LiScSn2O6 [R3], -1.2% uniaxial strain along [0001] | HSE (remark: without LO-TO splitting) | highest-frequency Γ mode without LO–TO splitting 722 cm-1
hafnium zirconium oxide Hf3ZrO8 [P-42m] | GGA-PBEsol (remark: without LO-TO splitting) | highest-frequency Γ mode without LO–TO splitting 711 cm-1
TiCoAg intermetallic [I4mm] | HSE (remark: doubtful: differences from other cells or methods may come from unequal k-meshes, smearings or other settings; without LO-TO splitting) | highest-frequency Γ mode without LO–TO splitting 268 cm-1
Ta5Cr4Mo intermetallic [P4/mmm] | PET-OMat-S (machine-learned potential) (remark: without LO-TO splitting) | highest-frequency Γ mode without LO–TO splitting 272 cm-1
gadolinium phosphide GdP5 [P21/m] | r²SCAN (remark: without LO-TO splitting) | highest-frequency Γ mode without LO–TO splitting 504 cm-1
InCoCu2Sn8 intermetallic [I4/mmm] | MACE-MPA-0 (machine-learned potential) (remark: without LO-TO splitting) | highest-frequency Γ mode without LO–TO splitting 138 cm-1
Ti4Co3Cu intermetallic [Pmmm] | r²SCAN (remark: doubtful; without LO-TO splitting) | highest-frequency Γ mode without LO–TO splitting 295 cm-1
gallium aluminum nitride GaAl4N5 [Immm], at 3 GPa | r²SCAN (remark: without LO-TO splitting) | highest-frequency Γ mode without LO–TO splitting 812 cm-1
Ni5Au intermetallic [P4/mmm] | r²SCAN (remark: without LO-TO splitting) | highest-frequency Γ mode without LO–TO splitting 277 cm-1
cubic BaZrO3 [Pm-3m] | rVV10 (remark: without LO-TO splitting) | highest-frequency Γ mode without LO–TO splitting 491 cm-1 [expt.: highest zone-centre phonon = 516 cm⁻¹ (cubic perovskite, single crystal, infrared reflectivity with Kramers-Kronig analysis)]
Bi3ScMo2O12 [C2/c] | r²SCAN (remark: without LO-TO splitting) | highest-frequency Γ mode without LO–TO splitting 910 cm-1
zirconium gallium carbide Zr2GaC [P63/mmc] | PET-OMat-S (machine-learned potential) (remark: without LO-TO splitting) | highest-frequency Γ mode without LO–TO splitting 556 cm-1